Calculated properties

| compound | space group | theory | result | measured |
|---|---|---|---|---|
| Sc2GeTe4 | C2/m | r2SCAN+rVV10 | least Grüneisen parameter of a zone-centre line above 50 cm⁻¹ 0.02; highest zone-centre line's Grüneisen parameter 0.74; highest Raman-active line's slope with pressure 5.00 cm⁻¹ per GPa; highest zone-centre line's slope with pressure 4.25 cm⁻¹ per GPa; highest vibration at Γ, without the longitudinal shift 246 cm⁻¹; bulk modulus under hydrostatic pressure 43 GPa | - |
| orthorhombic YF3 | - | r²SCAN | least Grüneisen parameter of a zone-centre line above 50 cm⁻¹ -0.51; highest zone-centre line's Grüneisen parameter 1.27; highest zone-centre line's slope with pressure 5.59 cm⁻¹ per GPa; highest vibration at Γ, without the longitudinal shift 511 cm⁻¹; slope with pressure of the highest Raman-active line 5.59 cm⁻¹ per GPa; bulk modulus under hydrostatic pressure 116 GPa | highest zone-centre phonon 514 cm⁻¹ (295 K, polarized Raman) |